Measured properties

PuIr2 (Fd-3m, Z = 8, diffraction) by measurement -> unit-cell volume 424 Å³
PbS (galena, Fm-3m, 8 atoms per cell, 374 K, X-ray diffraction) by measurement -> unit-cell volume 210 Å³
AsH14C5NO4 (P21, Z = 2, 293 K, diffraction) by measurement -> unit-cell volume 450 Å³
Ba3Mn2O8 (R-3m, hexagonal axes, 39 atoms per cell, 295 K, diffraction) by measurement -> unit-cell volume 606 Å³
GdFe4P12 (Im-3, Z = 2, diffraction) by measurement -> unit-cell volume 474 Å³
CuC6O2N4H4 (P212121, 68 atoms per cell, 294 K, diffraction) by measurement -> unit-cell volume 771 Å³
LiSm2IrO6 (P21/c, Z = 2, diffraction) by measurement -> unit-cell volume 236 Å³
C21H12OS2 (P2/c, Z = 2, 293 K, diffraction) by measurement -> unit-cell volume 784 Å³
K2B3SbO8 (P21/c, 56 atoms per cell, 293 K, diffraction) by measurement -> unit-cell volume 698 Å³
FeCO3 (siderite, R-3c, hexagonal axes, 30 atoms per cell, about 95% FeCO3) by measurement -> unit-cell volume 298 Å³
ScH5CPO4F (P212121, Z = 4, 93 K, diffraction) by measurement -> unit-cell volume 531 Å³
Cu2HgSnS4 (I-42m, Z = 2, single crystal, 296 K, single-crystal XRD) by measurement -> unit-cell volume 338 Å³
EuFe2As2 (I4/mmm, Z = 2, diffraction) by measurement -> unit-cell volume 185 Å³
Tb2Sn2O7 (pyrochlore, Fd-3m, 88 atoms per cell) by measurement -> unit-cell volume 1130 Å³
BaCo2As2O8 (R-3, hexagonal axes, Z = 3, 293 K, diffraction) by measurement -> unit-cell volume 510 Å³
SrSi2 (α-ThSi2 type, I41/amd, 12 atoms per cell, high-pressure high-temperature synthesised form, X-ray diffraction) by measurement -> unit-cell volume 272 Å³
CrGe (FeSi type (B20), P213, 8 atoms per cell) by measurement -> unit-cell volume 110 Å³
VPbSeO5F (Pbca, Z = 8, 293 K, diffraction) by measurement -> unit-cell volume 1040 Å³
PrRh3C (cubic perovskite, Pm-3m, 5 atoms per cell, powder XRD) by measurement -> unit-cell volume 73 Å³
MgMo2O7 (P21/c, Z = 4, diffraction) by measurement -> unit-cell volume 627 Å³
RuTi (CsCl type, Pm-3m, 2 atoms per cell) by measurement -> unit-cell volume 29 Å³
Sr2Nb2O7 (Pna21, Z = 8, diffraction) by measurement -> unit-cell volume 1210 Å³
Mn3Cr2Si3O12 (Ia-3d, Z = 8, diffraction) by measurement -> unit-cell volume 1640 Å³
C8H7CuIN3 (P-1, Z = 2, 298 K, diffraction) by measurement -> unit-cell volume 473 Å³
Dy2Pd2O7 (pyrochlore, Fd-3m, Z = 8) by measurement -> unit-cell volume 1050 Å³
ScB12 (UB12 type, Fm-3m, Z = 4, single crystal, single-crystal X-ray diffraction) by measurement -> unit-cell volume 406 Å³
Ti5Si3 (P63/mcm, Z = 2, X-ray and neutron diffraction) by measurement -> unit-cell volume 248 Å³
CsSmGeSe4 (P212121, Z = 4, 298 K, diffraction) by measurement -> unit-cell volume 869 Å³
ZnSb (orthorhombic ZnSb, Pbca, Z = 8, 300 K, powder XRD) by measurement -> unit-cell volume 390 Å³
Ru2Zr (hexagonal, P63/mmc, 12 atoms per cell, X-ray diffraction) by measurement -> unit-cell volume 193 Å³
Ca(SbO3)2 (P-31m, Z = 1) by measurement -> unit-cell volume 120 Å³
TaPd3 (I4/mmm, Z = 2, diffraction) by measurement -> unit-cell volume 120 Å³